{"formula": "VYO3", "sg": "P63cm, hexagonal", "xc": "HSE", "computed band gap [eV]": 2.31, "experiment": "VYO3 (orthorhombic distorted perovskite, Pnma): band gap = 1.6 eV (single crystal, spectroscopic ellipsometry)"}
{"formula": "HgNiOsO6", "sg": "P312", "xc": "r2SCAN+U", "Curie Weiss temperature [K]": -56}
{"formula": "NaNd2RuO6", "sg": "P21/c", "xc": "r²SCAN", "mean phonon frequency (Na) [cm-1]": 264, "mean phonon frequency (Nd) [cm-1]": 130, "mean phonon frequency (Ru) [cm-1]": 265, "mean phonon frequency (O) [cm-1]": 410}
{"formula": "CaSbF5", "sg": "Pbcm, orthorhombic", "xc": "r²SCAN", "computed band gap [eV]": 5.28}
{"formula": "MnPdTe3", "sg": "Pm", "xc": "r2SCAN+rVV10", "states at the Fermi level [per eV per atom]": 0.41}
{"formula": "Ta2Sr2O7", "sg": "Cmcm, orthorhombic", "case": "at 20 GPa", "xc": "r²SCAN", "volume [Å³ per atom]": 12.2, "experiment": "Ta2Sr2O7 (Cmc21) at ambient pressure: volume = 13.84 Å³/atom (diffraction)"}
{"formula": "NaCl-type UAs", "xc": "r²SCAN", "net moment [μB per atom]": 1.39}
{"formula": "RhCuS2", "sg": "R3m, rhombohedral", "xc": "r2SCAN shifted to the HSE06 gap", "computed onset above band gap [eV]": 0.59, "onset of direct absorption at 10 per μm [eV]": 1.78, "direct absorption at 589 nm [per μm]": 51, "efficiency of an ideal solar cell 0.5 μm thick by direct absorption [%]": 16.4}
{"formula": "MnAu5Bi", "sg": "P4/mmm", "xc": "r²SCAN", "electrons per atom (filled shells, Bi 6p)": 3.3, "band centre from the Fermi level (filled shells, Bi 6p) [eV]": -3.22}
{"formula": "NbPtCu4", "sg": "F-43m", "case": "-0.8% biaxial strain in the (110) plane", "xc": "r²SCAN", "density [g/cm³]": 11.78, "mean distance to the nearest neighbour [Å]": 2.507, "shortest distance from Pt to its first shell of neighbours [Å]": 2.779, "longest distance from Pt to its first shell of neighbours [Å]": 2.935, "strain normal to the (110) plane [%]": 0.715}
{"formula": "AlScCO", "sg": "P63mc, hexagonal", "xc": "r²SCAN", "quadrupole coupling size (Al) [MHz]": 0.057, "highest NQR line (Al) [MHz]": 0.017, "field gradient Vzz (C) [×10²¹ V/m²]": -0.118, "field gradient's asymmetry (C)": 0.00, "field gradient Vzz (O) [×10²¹ V/m²]": 1.87, "field gradient's asymmetry (O)": 0.00}
{"formula": "Sr2BiInSe5", "sg": "Cmc21", "case": "(100) surface, ending in Sr2BiInSe5 over Sr2BiInSe5, from the bulk band edges", "xc": "r2SCAN+rVV10", "surface electron affinity [eV]": 3.62}
{"formula": "BiB2O4F", "sg": "P32, trigonal", "case": "B-site Be (Be(B)), site 3a at 0.02 0.4 0.45", "xc": "r2SCAN with HSE06 band edges", "remark": "further charges may be stable", "unpaired electrons (charge 0)": 1, "unpaired electrons (charge -1)": 0.00}
{"formula": "Sn2NiTi5", "sg": "Pm, monoclinic", "xc": "r²SCAN", "electrons per atom (filled shells, Sn 5p)": 3.3, "band centre from the Fermi level (filled shells, Sn 5p) [eV]": -3.19}
{"formula": "LaGeBO5", "sg": "P31, trigonal", "case": "Ge-site Al (Al(Ge))", "xc": "HSE", "remark": "further charges may be stable", "transition level above valence band (+1/0) [eV]": 0.56, "transition level below conduction band (+1/0) [eV]": 5.53, "transition level above valence band (0/-1) [eV]": 0.75, "transition level below conduction band (0/-1) [eV]": 5.35}
{"formula": "WGa2", "sg": "R-3m", "xc": "r²SCAN", "volume [Å³ per atom]": 16.5}